- Sn2PbSi5 (P-42m): LDA wavenumber of the lowest-lying optical phonon at the Brillouin zone centre (negative if imaginary) 59.05 cm^-1
- A15 SnMo3 (Pm-3n), (001) in-plane biaxial strain of -3%: GGA-PBEsol wavenumber of the lowest-lying optical phonon at the Brillouin zone centre (negative if imaginary) 102.8 cm^-1
- orthorhombic In3PSb2 (Imm2): GGA-PBEsol wavenumber of the lowest-lying optical phonon at the Brillouin zone centre (negative if imaginary) 38.91 cm^-1, lattice thermal conductivity at 300 K, averaged over x, y and z 9.950 W m⁻¹ K⁻¹, isotopically pure lattice thermal conductivity κ_pure at 300 K, averaged over x, y and z 9.990 W m⁻¹ K⁻¹
- monoclinic LaSr2LiSe4 (P2/m): GGA-PBEsol wavenumber of the lowest-lying optical phonon at the Brillouin zone centre (negative if imaginary) 45.87 cm^-1, average high-frequency dielectric constant 6.080, zero-frequency electronic refractive index (directional average) 2.466
- tetragonal GaNiSc2 (P4/mmm): GGA-PBEsol wavenumber of the lowest-lying optical phonon at the Brillouin zone centre (negative if imaginary) 104.0 cm^-1
- rhombohedral Zn2CdBe2S5 (R3m), lattice fixed to that of Be2CdZn2Se5: GGA-PBEsol wavenumber of the lowest-lying optical phonon at the Brillouin zone centre (negative if imaginary) 44.87 cm^-1, average high-frequency dielectric constant 5.873, zero-frequency electronic refractive index (directional average) 2.424, birefringence (n_e − n_o) 0.056
- InAsS (P21/m), +1.6% uniaxial strain along [100]: r²SCAN wavenumber of the lowest-lying optical phonon at the Brillouin zone centre (negative if imaginary) 31.79 cm^-1
- cubic Ni4CdSc (F-43m), -2% uniaxial deformation along [001]: MACE-MPA-0 (machine-learned potential) wavenumber of the lowest-lying optical phonon at the Brillouin zone centre (negative if imaginary) 112.6 cm^-1
- TaRhCoZn (I-4m2): MACE-MPA-0 (machine-learned potential) wavenumber of the lowest-lying optical phonon at the Brillouin zone centre (negative if imaginary) 117.9 cm^-1
- tetragonal Al2Co3Zn (P4/mmm): PET-OMat-S (machine-learned potential) wavenumber of the lowest-lying optical phonon at the Brillouin zone centre (negative if imaginary) 153.4 cm^-1
- Ru3Pt2Ni (P4/mmm): r²SCAN wavenumber of the lowest-lying optical phonon at the Brillouin zone centre (negative if imaginary) 87.69 cm^-1
- tetragonal GaHg2CuSe4 (I-4), sheared by +1.5% between the [110] and [001] axes: GGA-PBEsol wavenumber of the lowest-lying optical phonon at the Brillouin zone centre (negative if imaginary) 29.63 cm^-1
- tetragonal NiCoLaAs2 (I-4m2), -1% uniaxial deformation along [001]: MACE-MPA-0 (machine-learned potential) wavenumber of the lowest-lying optical phonon at the Brillouin zone centre (negative if imaginary) 23.64 cm^-1
- orthorhombic ZnCu2SiS4 (Pmn21), +1.5% uniaxial deformation along [001]: r²SCAN wavenumber of the lowest-lying optical phonon at the Brillouin zone centre (negative if imaginary) 67.09 cm^-1, average high-frequency dielectric constant 6.706, zero-frequency electronic refractive index (directional average) 2.590
- In3AlP2Sb2 (P3m1), on the lattice of Ga3AlP2Sb2: MACE-MPA-0 (machine-learned potential) wavenumber of the lowest-lying optical phonon at the Brillouin zone centre (negative if imaginary) 12.39 cm^-1
- cubic WBaO3 (Pm-3m): HSEsol wavenumber of the lowest-lying optical phonon at the Brillouin zone centre (negative if imaginary) 131.2 cm^-1
- trigonal Pt2ZrS2Te4 (P3m1), (0001) in-plane biaxial strain of +2.25%: r2SCAN+rVV10 wavenumber of the lowest-lying optical phonon at the Brillouin zone centre (negative if imaginary) 25.18 cm^-1
- β-As2Te3 (R-3m), -1.5% uniaxial deformation along [0001]: CHGNet 0.3.0+D3(BJ) (machine-learned potential) wavenumber of the lowest-lying optical phonon at the Brillouin zone centre (negative if imaginary) 28.51 cm^-1
- Ba2SiO4 (I4/mmm): r2SCAN+D3(BJ) wavenumber of the lowest-lying optical phonon at the Brillouin zone centre (negative if imaginary) -240.9 cm^-1, average high-frequency dielectric constant 3.965, zero-frequency electronic refractive index (directional average) 1.991, birefringence (n_e − n_o) -0.037 [expt.: Ba2SiO4 (Pnma): refractive index 1.81 (at 589 nm, least principal value, immersion)]
- VRh (Cmmm): HSE wavenumber of the lowest-lying optical phonon at the Brillouin zone centre (negative if imaginary) 154.9 cm^-1
- tetragonal Ti2SiGeO8 (I-4m2), lattice fixed to that of Hf2SiGeO8: GGA-PBEsol wavenumber of the lowest-lying optical phonon at the Brillouin zone centre (negative if imaginary) 60.00 cm^-1
- CsCl2 (C2/m): r²SCAN wavenumber of the lowest-lying optical phonon at the Brillouin zone centre (negative if imaginary) 21.39 cm^-1
- rhombohedral ordered GaTe0.5Se0.5 (R3m): PBEsol+D3 wavenumber of the lowest-lying optical phonon at the Brillouin zone centre (negative if imaginary) 48.85 cm^-1
- orthorhombic Cd4SSeTe2 (Pmm2): PET-MAD-S 1.6 (machine-learned potential) wavenumber of the lowest-lying optical phonon at the Brillouin zone centre (negative if imaginary) -37.40 cm^-1
- orthorhombic ordered Cd0.25Hg0.75Te (Amm2), sheared by +3.6% between the [001] and [100] axes: GGA-PBEsol wavenumber of the lowest-lying optical phonon at the Brillouin zone centre (negative if imaginary) 18.85 cm^-1
- hexagonal diamond Si (P63/mmc), sheared by +4.5% between the [1-100] and [0001] axes: SCC-DFTB (tight binding) wavenumber of the lowest-lying optical phonon at the Brillouin zone centre (negative if imaginary) 125.2 cm^-1
- AlSe, freestanding sheet, in-plane strain: +2%, biaxial: r²SCAN wavenumber of the lowest-lying optical phonon at the Brillouin zone centre (negative if imaginary) 64.46 cm^-1
- orthorhombic Ni2IrSr2 (Immm): PET-OMat-S (machine-learned potential) wavenumber of the lowest-lying optical phonon at the Brillouin zone centre (negative if imaginary) 81.64 cm^-1
- Na2BaSiTe4 (I-42m), on the lattice of Na2BaSiSe4: r²SCAN wavenumber of the lowest-lying optical phonon at the Brillouin zone centre (negative if imaginary) -25.34 cm^-1
- orthorhombic Zn2LiNaK2Se4 (C222): PET-OMAD-S (machine-learned potential) wavenumber of the lowest-lying optical phonon at the Brillouin zone centre (negative if imaginary) 61.96 cm^-1
- PbS2 (P42/mnm): PET-OMat-S (machine-learned potential) wavenumber of the lowest-lying optical phonon at the Brillouin zone centre (negative if imaginary) -74.81 cm^-1
- rhombohedral BaSb2Te4 (R-3m): LDA wavenumber of the lowest-lying optical phonon at the Brillouin zone centre (negative if imaginary) 39.11 cm^-1